Simulation summary

According to r2SCAN+rVV10, La1 Te3 Y1 (Cmcm) has a vibrational entropy S_vib at T = 50 K of 40.5 J/(mol K), a vibrational entropy S_vib at T = 100 K of 100.0 J/(mol K), a vibrational entropy S_vib at T = 200 K of 177.5 J/(mol K), a vibrational entropy S_vib at T = 298 K of 225.5 J/(mol K), a vibrational entropy S_vib at T = 600 K of 311.5 J/(mol K) and a vibrational entropy S_vib at T = 1000 K of 375.0 J/(mol K).
According to r2SCAN+U, Ba3 Mo1 O9 Ti2 (C2/m) has a vibrational entropy S_vib at T = 50 K of 20 J/(mol K), a vibrational entropy S_vib at T = 100 K of 81 J/(mol K), a vibrational entropy S_vib at T = 200 K of 216 J/(mol K), a vibrational entropy S_vib at T = 298 K of 328 J/(mol K), a vibrational entropy S_vib at T = 600 K of 561 J/(mol K) and a vibrational entropy S_vib at T = 1000 K of 746 J/(mol K).
At the r2SCAN level, CaLaNS (R3m) shows a vibrational entropy S_vib at T = 50 K of 8.4 J/(mol K), a vibrational entropy S_vib at T = 100 K of 32.4 J/(mol K), a vibrational entropy S_vib at T = 200 K of 79.2 J/(mol K), a vibrational entropy S_vib at T = 298 K of 113.2 J/(mol K), a vibrational entropy S_vib at T = 600 K of 179.2 J/(mol K) and a vibrational entropy S_vib at T = 1000 K of 229.2 J/(mol K).
At the r2SCAN level, Fe15 Ni1 (Pm-3m) shows a vibrational entropy S_vib at T = 50 K of 14 J/(mol K), a vibrational entropy S_vib at T = 100 K of 91 J/(mol K), a vibrational entropy S_vib at T = 200 K of 270 J/(mol K), a vibrational entropy S_vib at T = 298 K of 408 J/(mol K), a vibrational entropy S_vib at T = 600 K of 672 J/(mol K) and a vibrational entropy S_vib at T = 1000 K of 874 J/(mol K).
According to r2SCAN, Ag1 Ba1 F4 (I4/mcm) has a vibrational entropy S_vib at T = 50 K of 27.6 J/(mol K), a vibrational entropy S_vib at T = 100 K of 72.0 J/(mol K), a vibrational entropy S_vib at T = 200 K of 144.6 J/(mol K), a vibrational entropy S_vib at T = 298 K of 196.2 J/(mol K), a vibrational entropy S_vib at T = 600 K of 295.8 J/(mol K) and a vibrational entropy S_vib at T = 1000 K of 370.8 J/(mol K).
According to r2SCAN, Ag5 Al2 F12 (C2/m) has a vibrational entropy S_vib at T = 50 K of 82 J/(mol K), a vibrational entropy S_vib at T = 100 K of 203 J/(mol K), a vibrational entropy S_vib at T = 200 K of 405 J/(mol K), a vibrational entropy S_vib at T = 298 K of 557 J/(mol K), a vibrational entropy S_vib at T = 600 K of 859 J/(mol K) and a vibrational entropy S_vib at T = 1000 K of 1094 J/(mol K).
At the r2SCAN+rVV10 level, Ba2 Br2 O1 (Ibam) shows a vibrational entropy S_vib at T = 50 K of 42.0 J/(mol K), a vibrational entropy S_vib at T = 100 K of 96.5 J/(mol K), a vibrational entropy S_vib at T = 200 K of 168.0 J/(mol K), a vibrational entropy S_vib at T = 298 K of 214.0 J/(mol K), a vibrational entropy S_vib at T = 600 K of 299.0 J/(mol K) and a vibrational entropy S_vib at T = 1000 K of 362.0 J/(mol K).
At the r2SCAN level, Ca1 O4 Sr3 (Pm-3m) shows a vibrational entropy S_vib at T = 50 K of 13.6 J/(mol K), a vibrational entropy S_vib at T = 100 K of 58.4 J/(mol K), a vibrational entropy S_vib at T = 200 K of 147.2 J/(mol K), a vibrational entropy S_vib at T = 298 K of 213.6 J/(mol K), a vibrational entropy S_vib at T = 600 K of 344.8 J/(mol K) and a vibrational entropy S_vib at T = 1000 K of 444.8 J/(mol K).
According to r2SCAN+rVV10, C8H4N2O2 (P21/c) has a vibrational entropy S_vib at T = 50 K of 21 J/(mol K), a vibrational entropy S_vib at T = 100 K of 53 J/(mol K), a vibrational entropy S_vib at T = 200 K of 107 J/(mol K), a vibrational entropy S_vib at T = 298 K of 157 J/(mol K), a vibrational entropy S_vib at T = 600 K of 298 J/(mol K) and a vibrational entropy S_vib at T = 1000 K of 448 J/(mol K).
According to r2SCAN+rVV10, Ge1 Pd1 Se3 (C2/m) has a vibrational entropy S_vib at T = 50 K of 26.5 J/(mol K), a vibrational entropy S_vib at T = 100 K of 68.0 J/(mol K), a vibrational entropy S_vib at T = 200 K of 134.5 J/(mol K), a vibrational entropy S_vib at T = 298 K of 180.0 J/(mol K), a vibrational entropy S_vib at T = 600 K of 264.0 J/(mol K) and a vibrational entropy S_vib at T = 1000 K of 327.0 J/(mol K).
At the r2SCAN level, Al1 Li3 N2 (Ia-3) shows a vibrational entropy S_vib at T = 50 K of 0.6 J/(mol K), a vibrational entropy S_vib at T = 100 K of 6.0 J/(mol K), a vibrational entropy S_vib at T = 200 K of 32.4 J/(mol K), a vibrational entropy S_vib at T = 298 K of 65.4 J/(mol K), a vibrational entropy S_vib at T = 600 K of 147.6 J/(mol K) and a vibrational entropy S_vib at T = 1000 K of 219.0 J/(mol K).
According to r2SCAN, CsCl-type NiSi has a vibrational entropy S_vib at T = 50 K of 5.2 J/(mol K), a vibrational entropy S_vib at T = 100 K of 17.6 J/(mol K), a vibrational entropy S_vib at T = 200 K of 41.2 J/(mol K), a vibrational entropy S_vib at T = 298 K of 58.4 J/(mol K), a vibrational entropy S_vib at T = 600 K of 91.6 J/(mol K) and a vibrational entropy S_vib at T = 1000 K of 116.6 J/(mol K). In experiments on NiSi (Pnma), the standard entropy is 10.634 cal/(mol K) (298 K).
According to r2SCAN+rVV10, Cu1 F4 Pd1 (P21/c) has a vibrational entropy S_vib at T = 50 K of 16.2 J/(mol K), a vibrational entropy S_vib at T = 100 K of 48.0 J/(mol K), a vibrational entropy S_vib at T = 200 K of 107.4 J/(mol K), a vibrational entropy S_vib at T = 298 K of 154.2 J/(mol K), a vibrational entropy S_vib at T = 600 K of 249.0 J/(mol K) and a vibrational entropy S_vib at T = 1000 K of 323.4 J/(mol K).
According to r2SCAN+rVV10, Br1 Cl1 Pb1 (Pnma) has a vibrational entropy S_vib at T = 50 K of 31.5 J/(mol K), a vibrational entropy S_vib at T = 100 K of 67.8 J/(mol K), a vibrational entropy S_vib at T = 200 K of 114.0 J/(mol K), a vibrational entropy S_vib at T = 298 K of 142.8 J/(mol K), a vibrational entropy S_vib at T = 600 K of 194.4 J/(mol K) and a vibrational entropy S_vib at T = 1000 K of 232.5 J/(mol K).
According to r2SCAN, Ge1 Li8 O6 (P63cm) has a vibrational entropy S_vib at T = 50 K of 4 J/(mol K), a vibrational entropy S_vib at T = 100 K of 28 J/(mol K), a vibrational entropy S_vib at T = 200 K of 116 J/(mol K), a vibrational entropy S_vib at T = 298 K of 206 J/(mol K), a vibrational entropy S_vib at T = 600 K of 420 J/(mol K) and a vibrational entropy S_vib at T = 1000 K of 600 J/(mol K).
According to r2SCAN, O4 Ru1 Sr1 (I41/a) has a vibrational entropy S_vib at T = 50 K of 15.6 J/(mol K), a vibrational entropy S_vib at T = 100 K of 49.2 J/(mol K), a vibrational entropy S_vib at T = 200 K of 108.0 J/(mol K), a vibrational entropy S_vib at T = 298 K of 151.8 J/(mol K), a vibrational entropy S_vib at T = 600 K of 242.4 J/(mol K) and a vibrational entropy S_vib at T = 1000 K of 315.6 J/(mol K).
At the r2SCAN+U level, MnAlSiO5 (Pnnm) shows a vibrational entropy S_vib at T = 50 K of 3.2 J/(mol K), a vibrational entropy S_vib at T = 100 K of 17.6 J/(mol K), a vibrational entropy S_vib at T = 200 K of 62.4 J/(mol K), a vibrational entropy S_vib at T = 298 K of 106.4 J/(mol K), a vibrational entropy S_vib at T = 600 K of 214.4 J/(mol K) and a vibrational entropy S_vib at T = 1000 K of 308.0 J/(mol K).
According to r2SCAN+rVV10, Be1 Cs2 Se2 (Cmmm) has a vibrational entropy S_vib at T = 50 K of 65.0 J/(mol K), a vibrational entropy S_vib at T = 100 K of 123.5 J/(mol K), a vibrational entropy S_vib at T = 200 K of 194.5 J/(mol K), a vibrational entropy S_vib at T = 298 K of 239.0 J/(mol K), a vibrational entropy S_vib at T = 600 K of 321.5 J/(mol K) and a vibrational entropy S_vib at T = 1000 K of 384.0 J/(mol K).
According to r2SCAN, Na4Ga3Ge3O12I sodalite has a vibrational entropy S_vib at T = 50 K of 60 J/(mol K), a vibrational entropy S_vib at T = 100 K of 168 J/(mol K), a vibrational entropy S_vib at T = 200 K of 373 J/(mol K), a vibrational entropy S_vib at T = 298 K of 531 J/(mol K), a vibrational entropy S_vib at T = 600 K of 874 J/(mol K) and a vibrational entropy S_vib at T = 1000 K of 1152 J/(mol K).
At the r2SCAN level, ZnTa2O6 (P42/mnm) shows a vibrational entropy S_vib at T = 50 K of 16.2 J/(mol K), a vibrational entropy S_vib at T = 100 K of 51.3 J/(mol K), a vibrational entropy S_vib at T = 200 K of 124.2 J/(mol K), a vibrational entropy S_vib at T = 298 K of 185.4 J/(mol K), a vibrational entropy S_vib at T = 600 K of 320.4 J/(mol K) and a vibrational entropy S_vib at T = 1000 K of 429.3 J/(mol K).
According to r2SCAN+rVV10, Mg1 Se4 Y2 (Fd-3m) has a vibrational entropy S_vib at T = 50 K of 30.8 J/(mol K), a vibrational entropy S_vib at T = 100 K of 92.4 J/(mol K), a vibrational entropy S_vib at T = 200 K of 189.0 J/(mol K), a vibrational entropy S_vib at T = 298 K of 253.4 J/(mol K), a vibrational entropy S_vib at T = 600 K of 372.4 J/(mol K) and a vibrational entropy S_vib at T = 1000 K of 460.6 J/(mol K).
At the r2SCAN+rVV10 level, Cd2 Hg1 S2 Se1 (Cmc21) shows a vibrational entropy S_vib at T = 50 K of 55.8 J/(mol K), a vibrational entropy S_vib at T = 100 K of 111.6 J/(mol K), a vibrational entropy S_vib at T = 200 K of 193.2 J/(mol K), a vibrational entropy S_vib at T = 298 K of 247.8 J/(mol K), a vibrational entropy S_vib at T = 600 K of 349.2 J/(mol K) and a vibrational entropy S_vib at T = 1000 K of 425.4 J/(mol K).
At the r2SCAN+rVV10 level, AgInTe2 (P-4m2) shows a vibrational entropy S_vib at T = 50 K of 46.8 J/(mol K), a vibrational entropy S_vib at T = 100 K of 94.0 J/(mol K), a vibrational entropy S_vib at T = 200 K of 155.6 J/(mol K), a vibrational entropy S_vib at T = 298 K of 194.0 J/(mol K), a vibrational entropy S_vib at T = 600 K of 262.8 J/(mol K) and a vibrational entropy S_vib at T = 1000 K of 313.6 J/(mol K).
According to r2SCAN, orthorhombic MoGe2 has a vibrational entropy S_vib at T = 50 K of 3.6 J/(mol K), a vibrational entropy S_vib at T = 100 K of 20.7 J/(mol K), a vibrational entropy S_vib at T = 200 K of 56.7 J/(mol K), a vibrational entropy S_vib at T = 298 K of 83.1 J/(mol K), a vibrational entropy S_vib at T = 600 K of 133.2 J/(mol K) and a vibrational entropy S_vib at T = 1000 K of 171.0 J/(mol K).
At the r2SCAN level, Zr5Te4 (I4/m) shows a vibrational entropy S_vib at T = 50 K of 36.9 J/(mol K), a vibrational entropy S_vib at T = 100 K of 119.7 J/(mol K), a vibrational entropy S_vib at T = 200 K of 248.4 J/(mol K), a vibrational entropy S_vib at T = 298 K of 332.1 J/(mol K), a vibrational entropy S_vib at T = 600 K of 486.0 J/(mol K) and a vibrational entropy S_vib at T = 1000 K of 599.4 J/(mol K). In experiments on it, the standard entropy is 330 J/(mol K) (298.15 K, adiabatic calorimetry).
At the r2SCAN+rVV10 level, MgCdTe2 (Pmc21) shows a vibrational entropy S_vib at T = 50 K of 35.2 J/(mol K), a vibrational entropy S_vib at T = 100 K of 76.4 J/(mol K), a vibrational entropy S_vib at T = 200 K of 134.0 J/(mol K), a vibrational entropy S_vib at T = 298 K of 171.2 J/(mol K), a vibrational entropy S_vib at T = 600 K of 239.2 J/(mol K) and a vibrational entropy S_vib at T = 1000 K of 290.0 J/(mol K).
At the r2SCAN level, B1 O3 S3 Y3 (P-1) shows a vibrational entropy S_vib at T = 50 K of 14 J/(mol K), a vibrational entropy S_vib at T = 100 K of 59 J/(mol K), a vibrational entropy S_vib at T = 200 K of 153 J/(mol K), a vibrational entropy S_vib at T = 298 K of 225 J/(mol K), a vibrational entropy S_vib at T = 600 K of 375 J/(mol K) and a vibrational entropy S_vib at T = 1000 K of 495 J/(mol K).
At the r2SCAN level, Ba2 O5 Se1 (I4mm) shows a vibrational entropy S_vib at T = 50 K of 25.6 J/(mol K), a vibrational entropy S_vib at T = 100 K of 72.8 J/(mol K), a vibrational entropy S_vib at T = 200 K of 148.0 J/(mol K), a vibrational entropy S_vib at T = 298 K of 205.6 J/(mol K), a vibrational entropy S_vib at T = 600 K of 327.2 J/(mol K) and a vibrational entropy S_vib at T = 1000 K of 424.8 J/(mol K).
According to r2SCAN, Mn1 Si1 Y1 (P4/nmm) has a vibrational entropy S_vib at T = 50 K of 5.1 J/(mol K), a vibrational entropy S_vib at T = 100 K of 23.7 J/(mol K), a vibrational entropy S_vib at T = 200 K of 60.3 J/(mol K), a vibrational entropy S_vib at T = 298 K of 86.7 J/(mol K), a vibrational entropy S_vib at T = 600 K of 136.5 J/(mol K) and a vibrational entropy S_vib at T = 1000 K of 174.3 J/(mol K).
According to r2SCAN+U, tavorite LiFe(SO4)F has a vibrational entropy S_vib at T = 50 K of 11.2 J/(mol K), a vibrational entropy S_vib at T = 100 K of 39.2 J/(mol K), a vibrational entropy S_vib at T = 200 K of 98.4 J/(mol K), a vibrational entropy S_vib at T = 298 K of 148.8 J/(mol K), a vibrational entropy S_vib at T = 600 K of 259.2 J/(mol K) and a vibrational entropy S_vib at T = 1000 K of 353.6 J/(mol K).
At the r2SCAN level, Bi1 Ga2 In1 S6 (C2/c) shows a vibrational entropy S_vib at T = 50 K of 47 J/(mol K), a vibrational entropy S_vib at T = 100 K of 121 J/(mol K), a vibrational entropy S_vib at T = 200 K of 244 J/(mol K), a vibrational entropy S_vib at T = 298 K of 331 J/(mol K), a vibrational entropy S_vib at T = 600 K of 497 J/(mol K) and a vibrational entropy S_vib at T = 1000 K of 623 J/(mol K).
According to r2SCAN, Cl2 Cu2 O5 Te2 (P-4) has a vibrational entropy S_vib at T = 50 K of 36 J/(mol K), a vibrational entropy S_vib at T = 100 K of 101 J/(mol K), a vibrational entropy S_vib at T = 200 K of 210 J/(mol K), a vibrational entropy S_vib at T = 298 K of 293 J/(mol K), a vibrational entropy S_vib at T = 600 K of 463 J/(mol K) and a vibrational entropy S_vib at T = 1000 K of 598 J/(mol K).